First-principles data

| formula | space group | experimental value | functional | result |
|---|---|---|---|---|
| barium peroxide (BaO$_2$) | Pnnm | BaO2 (I4/mmm): highest zone-centre phonon 843 cm⁻¹ (powder, Raman) | DFT-HSE06 | HSE06 maximum zone-center phonon frequency without the non-analytical term correction 963 cm^-1 |
| Ga4Al2O9 | P-3c1 | - | DFT-HSE06 | HSE06 maximum zone-center phonon frequency without the non-analytical term correction 764 cm^-1; IR intensity of the strongest mode (HSE06) 4314 km/mol per formula unit; total IR intensity per unit volume (HSE06) 83.10 km/mol per Å³; HSE06-calculated ratio of the strongest infrared line's strength to the summed strength of all lines 37 %; wavenumber of the most intense infrared band calculated with HSE06 522 cm^-1 |